Computed values

| compound | space group | case | method | average volume per atom [Å³ per atom] | measured |
|---|---|---|---|---|---|
| CrTiH5 | #71 | - | GGA-PBEsol | 8.7 | - |
| YbNiGa | #62 | - | r²SCAN | 17.4 | - |
| Sb2Te2S | #166 | - | r2SCAN+rVV10 | 30.0 | - |
| perovskite YVO3 | #62 | - | r2SCAN+U | 11.3 | volume 11.14 Å³/atom (diffraction) |
| Na3Cr3USe8 | R-3m | - | r²SCAN | 22.9 | - |
| TiCrAlC | #186 | - | r²SCAN | 12.5 | - |
| Cs2SrF4 | I4/mmm | -1% biaxial strain in the (001) plane | r²SCAN | 23.6 | - |
| antifluorite potassium oxide | #225 | - | RPBE | 24.4 | volume 22.22 Å³/atom (diffraction) |
| LaHI2 | #160 | - | r2SCAN+rVV10 | 30.0 | - |
| Rb2SmInI6 | R3 | - | r2SCAN+rVV10 | 47.0 | - |
| Pm15AsSe8O48 | #1 | - | r²SCAN | 13.0 | - |
| PtN2Se2 | #12 | - | r2SCAN+rVV10 | 22.0 | - |